Computed values

At the vdW-DF level, 6H-ZnS (P63mc) (+2% biaxial strain in the (10-10) plane) shows a volume of 22.2 Å³ per atom. Experiment gives unstrained ZnS (16-layer polytype, P63mc) a volume of 19.78 Å³/atom (diffraction).
According to PBEsol, In2AsPS6 (Pmmn) has a volume of 23.2 Å³ per atom.